Computed values

Within HSE, Cs4UO5 [I4] is found to have a calculated smallest direct gap of 3.96 eV.
lutetium bromide [P63/mmc] was studied in HSE, where its calculated smallest direct gap equals 4.55 eV.
Ag3AuTe2 [P21] was studied in r²SCAN+rVV10, where its calculated smallest direct gap equals 0.57 eV. In experiments on Ag3AuTe2 (cubic petzite, I4132), the band gap is 0.58 eV (powder, 300 K, UV-Vis-NIR diffuse reflectance).
BiInSe2 [R-3m] was studied in r²SCAN+rVV10, where its calculated smallest direct gap equals 0.54 eV.
CaNaP [P4/nmm] was studied in r²SCAN, where its calculated smallest direct gap equals 1.79 eV.
ordered Na0.5Li0.5MgH3 [Pmc21] was studied in HSE, where its calculated smallest direct gap equals 5.01 eV.
chalcopyrite zinc germanium phosphide was studied in GGA-PBE, where its calculated smallest direct gap equals 1.17 eV. In experiments on it, the smallest direct gap is 2.39 eV (300 K, reflectance spectra).
Within HSE, CuP2ScSe6 [P-31c] is found to have a calculated smallest direct gap of 1.96 eV.
Br3NaNb2O4 [Cmm2] was studied in r²SCAN+rVV10, where its calculated smallest direct gap equals 0.77 eV.
Within r²SCAN, HgSe4Sn4 [I-42m] is found to have a calculated smallest direct gap of 1.47 eV.
Within r²SCAN, BiO6PPb2 [Pnma] is found to have a calculated smallest direct gap of 3.25 eV.
half-Heusler HfIrSb was studied in GGA-PBE, where its calculated smallest direct gap equals 0.78 eV.
Within HSE, CoH5Rb2 [Cmcm] is found to have a calculated smallest direct gap of 3.46 eV.
Within GGA-PBE, Br2NbS2 [C2/m] is found to have a calculated smallest direct gap of 1.55 eV.
Within HSE, AuCsGa [I-42m] is found to have a calculated smallest direct gap of 0.71 eV.
Within HSE, B2C2Sr [I4/mcm] is found to have a calculated smallest direct gap of 1.41 eV.
Within HSE06+D3, ZrCl4 [Pca21] is found to have a calculated smallest direct gap of 4.91 eV, a mass density of 2.89 g cm⁻³ and an energy above the convex hull of competing phases of -406 meV atom⁻¹. In experiments on ZrCl4 (P2/c), the density is 2.8 g/cm³ (specific gravity).
SrCdO2 [R-3m] was studied in r²SCANh, where its calculated smallest direct gap equals 3.56 eV, its mass density equals 6.53 g cm⁻³ and its energy above the convex hull of competing phases equals 23 meV atom⁻¹.
Ba3Ag2AuP3 [Cmcm] was studied in HSE, where its calculated smallest direct gap equals 0.79 eV.
ordered Na1.5Li0.5TiO3 [P1] was studied in HSE, where its calculated smallest direct gap equals 5.59 eV, its mass density equals 2.93 g cm⁻³ and its energy above the convex hull of competing phases equals 21 meV atom⁻¹.
chromium(II,III) oxide [I41/amd] was studied in r²SCAN, where its calculated smallest direct gap equals 1.06 eV.
Within GGA-PBE, BeCaF6K2 [Fm-3m] is found to have a calculated smallest direct gap of 7.04 eV.
Within HSE, C2O6PbSr [R3m] is found to have a calculated smallest direct gap of 4.94 eV and a calculated E_gap with SO coupling of 4.43 eV.
Cu2KNbS4 [Ama2] was studied in r²SCAN+rVV10, where its calculated smallest direct gap equals 1.95 eV.